Q: What does r2SCAN give for WMo3 (Fm-3m)?
A: The mean linear CTE at 300 K is 4.8 ×10⁻⁶ K⁻¹, the mean coefficient of linear thermal expansion from 300 to 1000 K is 5.1 ×10⁻⁶ K⁻¹, the coefficient of thermal expansion at 300 K in the full quasiharmonic approximation is 5.0 ×10⁻⁶ K⁻¹, the thermodynamic Gruneisen parameter (300 K) is 1.65, the isochoric temperature derivative of pressure at 300 K is 4.1 MPa/K and the ZPE-induced relative change in equilibrium volume is 0.22 % of volume.

Task: estimate the r2SCAN result for wolframite-type MgWO4 (P2/c).
Answer: mean linear CTE at 300 K 7.5 ×10⁻⁶ K⁻¹, mean coefficient of linear thermal expansion from 300 to 1000 K 9.0 ×10⁻⁶ K⁻¹, coefficient of thermal expansion at 300 K in the full quasiharmonic approximation 7.7 ×10⁻⁶ K⁻¹, thermodynamic Gruneisen parameter (300 K) 1.19, isochoric temperature derivative of pressure at 300 K 3.2 MPa/K and ZPE-induced relative change in equilibrium volume 0.78 % of volume
In experiments on it, the linear thermal expansion coefficient is 8.26 10⁻⁶/K (along b, 303 to 873 K, high-temperature powder XRD).

Q: What does r2SCAN give for Ta5Ni4P4 (I4/m)?
A: The mean linear CTE at 300 K is 7.6 ×10⁻⁶ K⁻¹, the mean coefficient of linear thermal expansion from 300 to 1000 K is 8.3 ×10⁻⁶ K⁻¹, the coefficient of thermal expansion at 300 K in the full quasiharmonic approximation is 8.0 ×10⁻⁶ K⁻¹, the thermodynamic Gruneisen parameter (300 K) is 1.93, the isochoric temperature derivative of pressure at 300 K is 5.4 MPa/K and the ZPE-induced relative change in equilibrium volume is 0.40 % of volume.

Task: estimate the r2SCAN result for alpha-Zn2V2O7 (C2/c, No. 15).
Answer: mean linear CTE at 300 K 1.5 ×10⁻⁶ K⁻¹, mean coefficient of linear thermal expansion from 300 to 1000 K 2.7 ×10⁻⁶ K⁻¹, coefficient of thermal expansion at 300 K in the full quasiharmonic approximation 1.5 ×10⁻⁶ K⁻¹, thermodynamic Gruneisen parameter (300 K) 0.10, isochoric temperature derivative of pressure at 300 K 0.23 MPa/K and ZPE-induced relative change in equilibrium volume 0.55 % of volume

Task: estimate the r2SCAN result for alpha-Ti (P63/mmc).
Answer: mean linear CTE at 300 K 7.3 ×10⁻⁶ K⁻¹, mean coefficient of linear thermal expansion from 300 to 1000 K 7.9 ×10⁻⁶ K⁻¹, coefficient of thermal expansion at 300 K in the full quasiharmonic approximation 7.4 ×10⁻⁶ K⁻¹, electronic component α_e of the coefficient of thermal expansion 0.2 ×10⁻⁶ K⁻¹, thermodynamic Gruneisen parameter (300 K) 1.10 and isochoric temperature derivative of pressure at 300 K 2.5 MPa/K
Experimentally, Ti (P63/mmc) has a linear thermal expansion coefficient of 8.5 10⁻⁶/K (hcp, 298 K) and a Grüneisen parameter of 1.2 (hcp, 293 K).

Q: What does r2SCAN give for omega-Zr (P6/mmm)?
A: The mean linear CTE at 300 K is 6.8 ×10⁻⁶ K⁻¹, the mean coefficient of linear thermal expansion from 300 to 1000 K is 7.1 ×10⁻⁶ K⁻¹, the coefficient of thermal expansion at 300 K in the full quasiharmonic approximation is 7.0 ×10⁻⁶ K⁻¹, the electronic component α_e of the coefficient of thermal expansion is 0.1 ×10⁻⁶ K⁻¹, the thermodynamic Gruneisen parameter (300 K) is 1.11 and the isochoric temperature derivative of pressure at 300 K is 2.0 MPa/K.
In experiments on Zr (P63/mmc), the Grüneisen parameter is 1.09. In experiments on Zr (α (hexagonal), P63/mmc), the linear thermal expansion coefficient is 5.9 10⁻⁶/K.